Simulation summary

r²SCAN+rVV10 run on Sr2Ga (Pnma), (012) surface finished: work function φ = 2.61 eV
HISS run on wurtzite ZnS finished: harmonic average of the effective mass of holes over crystal directions = 0.498 m₀, modulus of rigidity (Hill average) = 37.28 GPa, modulus of elasticity (Hill average) = 97.05 GPa, c11 = 134.0 GPa, c12 = 60.75 GPa, c13 = 46.80 GPa [lab value: hole mass = 0.49 m_e (in the basal plane, top), shear modulus = 33.3 GPa (single crystal), Young's modulus = 87.3 GPa (single crystal), C11 = 131.2 GPa, C12 = 66.3 GPa, C13 = 50.9 GPa]
r2SCAN run on Ni3RuRh3 (P63/m) finished: net magnetization = 0.45 Bohr magnetons per atom
r²SCAN+rVV10 run on triclinic Na(H2SO4)3(HSO4) (#1) finished: elastic stiffness constant C45 = 3.8 GPa, elastic stiffness constant C46 = -1.7 GPa, elastic stiffness constant C56 = -2.5 GPa
r²SCAN+U run on monoclinic BaTi2(P2O7)2 (#15) finished: B/G ratio = 1.37, compressional wave velocity = 5.84 km s⁻¹, transverse sound velocity = 3.55 km s⁻¹, v_m = 3.92 km s⁻¹, θ_D = 496 K, minimum lattice contribution to the thermal conductivity = 1.3 W/mK
r²SCAN with spin–orbit coupling run on γ-TeO2 (#19), free holes finished: Seebeck coefficient S at T = 900 K and doping concentration 1e+18 cm⁻³ = 803 μV K⁻¹, Seebeck coefficient S at T = 900 K and doping concentration 1e+19 cm⁻³ = 604 μV K⁻¹, Seebeck coefficient S at T = 900 K and doping concentration 1e+20 cm⁻³ = 406 μV K⁻¹, Seebeck coefficient S at T = 900 K and doping concentration 1e+21 cm⁻³ = 208 μV K⁻¹
HSE06 with spin–orbit coupling run on monoclinic Sb2OSeS (#12), free holes finished: (S²σ/τ)_max at T = 300 K = 13 ×10¹⁰ W/(m K² s), (S²σ/τ)_max at T = 600 K = 25 ×10¹⁰ W/(m K² s), (S²σ/τ)_max at T = 900 K = 34 ×10¹⁰ W/(m K² s)
r2SCAN run on orthorhombic Y3RuPt2InSn2 (#38) finished: absorption cross section per particle volume (C_abs/V) for a small sphere immersed in water, 400 to 700 nm = 11 μm²/μm³, absorption cross section per particle volume (C_abs/V) for a small sphere immersed in water, 700 to 1350 nm = 7.2 μm²/μm³
r²SCAN+rVV10 run on monoclinic RbKWS4 (#11) finished: volume per atom = 28.7 Å^3/atom
r²SCAN with spin–orbit coupling run on orthorhombic Cu2O (#63) (remark: The undoped crystal's own electrons and holes change the coefficient by 10 μV/K or more up to 10¹⁸ per cm³ at 600 K and up to 10¹⁹ at 900 K, and the second set's often at heavier doping and lower temperature too. Those values, of which some even have their sign reversed, hang on the gap, and on giving electrons and holes the same relaxation time. r2SCAN usually makes a gap too narrow. HSE06 gives these bands a gap of 1.89 eV) finished: ratio of electrical conductivity to relaxation time at 600 K without doping = 0.013 ×10¹⁸ per Ω m s, ratio of electrical conductivity to relaxation time at 900 K without doping = 0.23 ×10¹⁸ per Ω m s
BLYP run on La4Ga2O (I4/mmm) finished: volume per atom = 29.3 Å^3/atom
r2SCAN run on hexagonal Al5C3N(10-10) surface (#186), terminated by Al3CN over Al4C4 finished: out-of-plane displacement of outer carbon atoms (positive away from the slab centre) = 0.10 Å, out-of-plane displacement of outer nitrogen atoms (positive away from the slab centre) = -0.37 Å
r2SCAN run on orthorhombic Nb14IrPt (#65) finished: imaginary part of the interband dielectric function at 3 eV = 18, imaginary part of the interband dielectric function at 5 eV = 16
LDA run on tetragonal Na2MnSnS4 (#82) (remark: doubtful: it includes the strain energy of another functional's geometry) finished: E_form = -0.75 eV atom⁻¹
r2SCAN run on YScPd (Pnma) finished: spectral width of the indefinite-permittivity range = 0.00 eV, ⟨ε_2^inter⟩ (800–2500 nm) = 28
r2SCAN run on tetragonal MgZnS2 (#122) (remark: signs depend on the cell's orientation) finished: electro-optical coefficient r41 = -0.91 pm/V, electro-optical coefficient r63 = -0.85 pm/V
LDA run on Mg4Pd3In (P4/mmm) finished: electronic density of states near the Fermi level (within about 0.4 eV) = 0.334 states/eV per atom
HSE06 with spin–orbit coupling run on tetragonal Rb2LaNb2O7Cl (#123), conduction-band electrons finished: Seebeck coefficient S at T = 900 K and doping concentration 1e+18 cm⁻³ = -598 μV K⁻¹, Seebeck coefficient S at T = 900 K and doping concentration 1e+19 cm⁻³ = -400 μV K⁻¹, Seebeck coefficient S at T = 900 K and doping concentration 1e+20 cm⁻³ = -206 μV K⁻¹, Seebeck coefficient S at T = 900 K and doping concentration 1e+21 cm⁻³ = -45 μV K⁻¹
r2SCAN run on trigonal YSc2N3 (#164) finished: E_form = -2.05 eV atom⁻¹
r2SCAN run on cubic Fe13Ge3(111) surface (#221), terminated by Fe (out of 4 Fe) over 3 Fe (out of 4 Fe) and 4 Fe finished: work function φ = 4.07 eV
r2SCAN run on Na6PdAu2 (R-3m) finished: V_zz(Pd) = -4.27 ×10²¹ V/m², palladium electric field gradient (EFG) asymmetry parameter = 0.00, absolute value of eQV_zz/h at the palladium nucleus = 68.2 MHz, highest pure quadrupole resonance frequency of palladium = 20.5 MHz
r²SCAN with HSE06 band edges run on LaTe/AlGaSb2(001) Schottky junction (remark: this method failed its lab check) finished: electron barrier height = 0.96 eV, hole barrier height = -0.11 eV
PBEsol run on Ta2Mn3Ge (R-3m), spins 120° order finished: lattice parameter along the a axis = 4.799 Å, lattice parameter c = 11.97 Å, density = 12.50 g/cm3, mean NN distance = 2.541 Å
r2SCAN run on monoclinic Au2O2(SO4) (#7) finished: electron band mass = 4.60 m₀